compound  space group  system  observed  method  remark  result
monoclinic manganese metagermanate  -  ferromagnetic configuration  MnGeO3 (C2/c): a = 9.914, b = 9.273, c = 5.274 Å (298 K, neutron powder diffraction, on the paper's own axes); MnGeO3 (orthopyroxene (enstatite type), Pbca): density 4.777 g/cm³ (X-ray lattice constants)  r²SCAN  -  a-axis length 9.925 Å; unit cell dimension b 9.255 Å; cell length c 5.282 Å; theoretical density 4.908 g/cc; mean NN distance 1.821 Å; interaxial angle β in the conventional cell 101.7 degrees
full-Heusler TiCo2Ge  -  (110) surface plane  -  r²SCAN  -  vacuum work function 4.38 eV
LaH2Br  R-3m  -  -  rVV10  without LO-TO splitting  top zone-centre optical mode 1079 1/cm
ZnLa2BaO5  I4/mcm  O vacancy (V_O), crystallographic site 4c, frac. coords. [0, 0, 0]  -  r2SCAN with HSE06 band edges  further charges may be stable  ε(0/2+) − Ev 2.96 eV; Ec − ε(0/2+) 1.70 eV
Ga2Mg2O3  P-3m1  -  -  r²SCAN  -  theoretical density 4.82 g/cc; energy relative to competing phases 78 meV atom⁻¹; atomization energy per atom 4.65 eV per atom; density of states at the Fermi level 0.07 per eV per atom
V4InAl  P4/mmm  -  -  r²SCAN  -  maximum sphere-projected spin moment 1.27 μ_B
Y5Mg4Al  P4/mmm  -  -  r²SCAN  -  shortest Y–Al bond length 3.17 Å; shortest Y–Mg bond length 3.28 Å
NdRbTe4  P4/nbm  -  -  r2SCAN+rVV10  -  Rb-projected mean phonon frequency 71 1/cm; Nd-projected mean phonon frequency 104 1/cm; Te-projected mean phonon frequency 94 1/cm
Ag6La2Ca  P6/mmm  -  -  GGA-PBEsol  -  frequency of the lowest Γ-point optical mode (negative values denote imaginary frequencies) 64.22 1/cm
CaB2C2  I4/mcm  interstitial C, in the growth that favours it most  -  r2SCAN with HSE06 band edges  -  formation energy with the Fermi level at midgap 3.74 eV
IrMgBr6  C2/m  -  -  r2SCAN+rVV10  -  atomic volume 28.3 Å³ per atom
Ti4Ir2Pt3  C2/m  -  -  r²SCAN  -  worst-axis resistivity scaling figure of merit ρ0 × λ 23.9 ×10⁻¹⁶ Ω m²; transport spin polarisation -7 %
CdH12TeO9  R3  3 GPa  -  HSE06+BSE  -  binding energy of the first direct exciton 1.668 eV; energy of the first bright exciton 4.391 eV; n at 589 nm including e–h interaction 1.757
Ru5Ta  Cmmm  -  -  r²SCAN  -  absorption cross section per unit volume of a small sphere in water from 400 to 700 nm 7.2 μm²/μm³; absorption cross section per unit volume of a small sphere in water from 700 to 1350 nm 2.7 μm²/μm³
WNbB  Cmcm  (100) surface plane, 8.1 Å thin film  -  r²SCAN  -  density of states N(E) averaged over approximately EF ± 0.2 eV 0.700 states/eV per atom
PdYLa  P21/c  -  -  r²SCAN  -  N_5d(EF) of La in states/(eV·La atom) 1.19; N_4f(EF) of La in states/(eV·La atom) 0.11; N_4d(EF) of Y in states/(eV·Y atom) 0.93; N_4d(EF) of Pd in states/(eV·Pd atom) 0.12